{"formula": "K3LiAu8", "sg": "R3m", "xc": "r2SCAN meta-GGA", "compression modulus [GPa]": 71}
{"formula": "Hf2Co2Ni5", "sg": "C2/m", "xc": "r2SCAN meta-GGA", "compression modulus [GPa]": 197}
{"formula": "rhombohedral CaMnO3", "sg": "R-3, #148", "experimental value": "CaMnO3 (orthorhombic perovskite, Pnma): bulk modulus 173.4 GPa (powder, synchrotron XRD in diamond anvil cell)", "xc": "r²SCAN+U", "compression modulus [GPa]": 150}
{"formula": "monoclinic C12H7LaN2O7", "sg": "Cc, #9", "xc": "r²SCAN+rVV10", "compression modulus [GPa]": 33}
{"formula": "CaScBi", "sg": "P4/nmm", "xc": "r²SCAN+rVV10", "compression modulus [GPa]": 47}
{"formula": "monoclinic In2Se5", "sg": "Cc, #9", "xc": "r²SCAN+rVV10", "compression modulus [GPa]": 21}
{"formula": "hexagonal Hf4GaGeB2", "sg": "P-6m2, #187", "xc": "PET-MAD-S 1.6 (machine-learned potential)", "compression modulus [GPa]": 118}
{"formula": "KCa2Ni2Os4P6", "sg": "I4/mmm", "xc": "r2SCAN meta-GGA", "compression modulus [GPa]": 89}
{"formula": "Zr4SiN2", "sg": "Cmcm", "xc": "r2SCAN meta-GGA", "compression modulus [GPa]": 185}
{"formula": "monoclinic Sc2O2(SO3)", "sg": "P2_1/c, #14", "xc": "r2SCAN meta-GGA", "compression modulus [GPa]": 98}
{"formula": "monoclinic OsSbS", "sg": "P2_1/c, #14", "xc": "r2SCAN meta-GGA", "compression modulus [GPa]": 160}
{"formula": "orthorhombic BaScAuTe3", "sg": "Cmcm, #63", "xc": "MACE-MPA-0 (machine-learned potential)", "compression modulus [GPa]": 36}
{"formula": "tetragonal Hf3FeRh2", "sg": "P4/mmm, #123", "xc": "r2SCAN meta-GGA", "compression modulus [GPa]": 173}
{"formula": "Co5Al6", "sg": "Immm", "xc": "r2SCAN meta-GGA", "compression modulus [GPa]": 152}
{"formula": "orthorhombic CuMg2InS4", "sg": "Pmn2_1, #31", "xc": "r²SCAN+rVV10", "compression modulus [GPa]": 67}
{"formula": "tetragonal ZnNiFeF6", "sg": "P4_2nm, #102", "xc": "r²SCAN+U", "compression modulus [GPa]": 118}
{"formula": "Bi2YS4Cl", "sg": "C2/m", "case": "on the lattice of Bi2InS4Cl", "xc": "r2SCAN meta-GGA", "compression modulus [GPa]": 31}
{"formula": "tetragonal ThSbTe", "sg": "P4/nmm, #129", "xc": "r²SCAN+rVV10", "compression modulus [GPa]": 76}
{"formula": "orthorhombic MnSO4", "sg": "Pmn2_1, #31", "xc": "r²SCAN+U", "compression modulus [GPa]": 73}
{"formula": "Mo4IrRhCo2", "sg": "P4/mmm", "case": "1 + 1 superlattice", "xc": "PET-OMat-S (machine-learned potential)", "compression modulus [GPa]": 255}
{"formula": "monoclinic Ba8Ge2P", "sg": "C2/m, #12", "xc": "r2SCAN meta-GGA", "compression modulus [GPa]": 16}
{"formula": "monoclinic Na5HClF3", "sg": "Cm, #8", "xc": "SevenNet-0+D3(BJ) (machine-learned potential)", "compression modulus [GPa]": 33}
{"formula": "cubic LiRhAl2", "sg": "Fm-3m, #225", "xc": "r2SCAN meta-GGA", "compression modulus [GPa]": 130}
{"formula": "monoclinic Cd3HgZn2TeSe5", "sg": "Cm, #8", "xc": "Stillinger-Weber (force field)", "compression modulus [GPa]": 57}